Computed values

Calculations on hole transport in Sr6YGa(BO3)6 (R-3) with r2SCAN+SOC (remark: The holes are so heavy that they may hop rather than move in bands, which the calculation assumes) yield a thermoelectric power at 900 K and a carrier density of 1e+18 cm⁻³ of 875 uV/K, a thermoelectric power at 900 K and a carrier density of 1e+19 cm⁻³ of 676 uV/K, a thermoelectric power at 900 K and a carrier density of 1e+20 cm⁻³ of 478 uV/K and a thermoelectric power at 900 K and a carrier density of 1e+21 cm⁻³ of 278 uV/K.

Calculations on ordered Sn0.5Si0.5Se2 (P-42c) with r2SCAN+SOC (remark: The undoped crystal's own electrons and holes change the coefficient by 10 μV/K or more up to 10¹⁸ per cm³ at 600 K and up to 10¹⁹ at 900 K, and the second set's often at heavier doping and lower temperature too. Those values, of which some even have their sign reversed, hang on the gap, and on giving electrons and holes the same relaxation time. r2SCAN usually makes a gap too narrow. HSE06 gives these bands a gap of 1.22 eV) yield an undoped thermopower at 600 K with ∇T along a of -516 uV/K, an undoped thermopower at 900 K with ∇T along a of -370 uV/K, a c-axis Seebeck coefficient αc (undoped, T = 600 K) of -482 uV/K and a c-axis Seebeck coefficient αc (undoped, T = 900 K) of -345 uV/K.

Calculations on LiSb3O4Br2 (Amm2) (in the unit cell of LiSb3O4Cl2) with r2SCAN+D4 yield a theoretical lowest direct bandgap of 3.005 eV.

Calculations on recoil-free γ-ray resonance absorption by tin-119 in MgNi4Sn5 (C2/m) with r²SCAN yield a ⟨δ⟩ relative to CaSnO3 or SnO2 of 1.82 mm/s.

Calculations on Ti7Ge (Pma2) with r²SCAN (remark: the magnetic order is undecided) yield a maximum on-site magnetic moment of 0.43 μ_B, a magnetization of 0.01 T, a magnitude of the spin polarisation of the Fermi-level density of states of 6 % and an energy advantage of parallel spin alignment over the best alternative arrangement of -1 meV per magnetic atom.

With GGA-PBEsol, we obtain for GeNi3Si2 (P4mm) a lowest zone-centre optic mode frequency (negative when imaginary) of 104.7 cm-1.

Calculations on Hf6NbSn2 (P-62m) with r²SCAN yield an interband part of Im ε(ω) at a photon energy of 0.5 eV of 76, an interband part of Im ε(ω) at a photon energy of 0.75 eV of 49, an interband part of Im ε(ω) at a photon energy of 1 eV of 43, an interband part of Im ε(ω) at a photon energy of 1.25 eV of 35, an interband part of Im ε(ω) at a photon energy of 1.5 eV of 28 and an interband part of Im ε(ω) at a photon energy of 2 eV of 23.

With r²SCAN, we obtain for Y4AgZn3 (R-3m) an average Y Bader charge of 1.52 e, an average Ag Bader charge of -1.64 e and an average Zn Bader charge of -1.47 e.

With r²SCAN, we obtain for Ru2Ir3 (P2_1/m) a free-carrier plasma frequency of 7.24 eV, an rms band velocity at the Fermi level of 5.44 ×10⁵ m/s, a ρ0λ product of 5.55 ×10⁻¹⁶ Ω m², a minimum plasma energy ħω_p of 6.87 eV, a highest plasma frequency ωp in any direction of 7.72 eV and a resistivity–mean free path product along the best axis of 4.41 ×10⁻¹⁶ Ω m².

With r²SCAN, we obtain for BaMnGa3 (Pm-3m) an interband part of Im ε(ω) at a photon energy of 3 eV of 21 and an interband part of Im ε(ω) at a photon energy of 5 eV of 6.1.

Calculations on NaLuO2 (R-3m) (temperature: 300) with HSE yield a phonon thermal conductivity in the direction of highest conductivity at room temperature from HSE06 Boltzmann transport calculations of 12.71 W/mK, an isotopically pure mean κL at room temperature (HSE06, BTE) of 9.92 W/mK, a four-phonon scattering fraction for heat-carrying phonons at room temperature (BTE, HSE06) of 8.8 %, a Λ50 at room temperature (phonon BTE, HSE06) of 32.3 nm, a HSE06 lattice thermal conductivity in the a direction at room temperature from the phonon BTE of 12.71 W/mK and a κL along b at room temperature (BTE, HSE06) of 12.71 W/mK.

Calculations on CaNiGeH (P4/nmm) with r²SCAN yield a Ca–H nearest-neighbor distance of 2.31 Å and a Ni–Ge nearest-neighbor distance of 2.32 Å.

With r2SCAN+rVV10, we obtain for LiUSnS4 (Imma) a DOS at EF with SOC of 0.25 per eV per atom.

With r²SCAN, we obtain for CaGaSn (P3m1) a σ_abs/V for a small spherical nanoparticle in water at λ = 400–700 nm of 14 μm²/μm³ and a σ_abs/V for a small spherical nanoparticle in water at λ = 700–1350 nm of 4.7 μm²/μm³.

Calculations on Na4(O2)F5 (C2/m) with r²SCAN yield a me* along b of 4.2 m0 and an effective mass of electrons at an angle of 15° to the normal of the ab plane of 6.6 m0.

With r²SCAN, we obtain for spinel Cu2GeO4 (evaluated at temperature T = 300 K) a 100 × F_cubic/F_harmonic at classical thermal displacements of 18, a percentage share of four-phonon interactions in the scattering of heat-conducting phonons of 9 and an off-diagonal contribution to lattice thermal conductivity in percent of 2.

Calculations on Ru2P2Se (P-3m1) with r2SCAN+rVV10 yield a volume of 15.9 Å3/atom.

With rigid-ion Morse (force field), we obtain for MgSiO3 (R3c) an elastic constant C44 of 77.37 GPa, an isotropic Poisson ratio (VRH) of 0.305, a polycrystalline longitudinal sound velocity of 9.424 km/s, an aggregate shear-wave velocity VS of 4.992 km/s and a Debye temperature from elastic wave velocities of 801.7 K. Measurements on MgSiO3 (Pbca) find a Poisson's ratio of 0.215 (295 K, Voigt-Reuss-Hill average of measured elastic constants) and a Debye temperature of 732 K (single crystal, from elastic constants, mean sound speed from measured single-crystal elastic constants). Measurements on MgSiO3 (perovskite, Pnma) find a longitudinal speed of sound of 10.94 km/s (298 K, isotropic average) and a transverse speed of sound of 6.69 km/s (298 K).

Calculations on Sr6Bi2O11 (P1) with HSE yield a theoretical VBM–CBM gap of 3.08 eV.

Calculations on TlAsO4 (Cmcm) with HSE yield a theoretical direct band gap of 2.43 eV, a theoretical energy gap including spin-orbit interaction of 2.08 eV and a theoretical minimum vertical band gap in the presence of SOC of 2.45 eV.

With r²SCAN, we obtain for YMnIrGe2 (I-4m2) (remark: metallic, and in good metals electrons carry most of the heat) a bulk-to-shear modulus ratio of 1.89, a vl of 4.95 km/s, a shear sound velocity of 2.76 km/s, an average elastic wave velocity vm of 3.07 km/s, a θD of 352 K and a κph,min of 0.86 W/mK.

With r²SCAN, we obtain for YNi5Si2 (Immm) a 4d orbital population per Y atom (occupied states) of 2.3, a DOS-weighted average of E − EF over occupied Y 4d states of -2.83 eV, a 3d orbital population per Ni atom (occupied states) of 8.9, a DOS-weighted average of E − EF over occupied Ni 3d states of -2.27 eV, a 3p orbital population per Si atom (occupied states) of 3.1 and a DOS-weighted average of E − EF over occupied Si 3p states of -4.30 eV.

Calculations on a (110) slab of Cs2RbFeF6 (Fm-3m) (13.0 Å thin film) with GGA-PBEsol yield a surface electron affinity of 3.77 eV.

With r2SCAN+rVV10, we obtain for tetragonal CuGaSe2(101) with an orthorhombic Ca2SnO4(111) overlayer a work per unit area to separate the interface into two free surfaces of 0.992 J/m², a minimum atom–atom distance between film and substrate of 1.87 Å and an interface dipole (ID) of -2.02 eV.

With r2SCAN+U, we obtain for Ca2NpMoO6 (P2_1/c) an electron effective mass at 18° from the normal to the bc plane of 11 m0, a me* along b of 12 m0 and a me* at 18° from c of 13 m0.

With r2SCAN+U, we obtain for Cs2KUBr6 (Fm-3m) a volume of 43.3 Å3/atom.

With HSE, we obtain for CaLa2Zn (P4/mmm) ((100) plane strained biaxially by -1.6%) a theoretical VBM–CBM gap of 0.00 eV.

With r²SCAN, we obtain for BaSnCuSe3 (P21/m) (+2% biaxial strain in the (010) plane) a density of states within about 0.4 eV of the Fermi energy of 0.472 states/eV per atom, an E_strained − E_unstrained of 4.242 meV per atom and an average in-plane stress (tensile positive) of 1.079 GPa.

Calculations on ZnGa2SiAs4 (I-42m) with HSE06+SOC yield a ni at 900 K of 1.8e+15 cm⁻³.

Calculations on Y2MnNi4Ge3 (P-4m2) with r²SCAN yield an electronic density of states at the Fermi level N(EF) of 0.61 per eV per atom.

With r²SCAN, we obtain for LaPt2In2 (I4/mmm) an electronic density of states at the Fermi level N(EF) of 0.64 per eV per atom.

With r²SCAN, we obtain for V6PdSi (Pm-3) (remark: metallic, and in good metals electrons carry most of the heat) a bulk-to-shear modulus ratio of 2.24, a vl of 6.90 km/s, a shear sound velocity of 3.65 km/s, an average elastic wave velocity vm of 4.08 km/s, a θD of 513 K and a κph,min of 1.4 W/mK.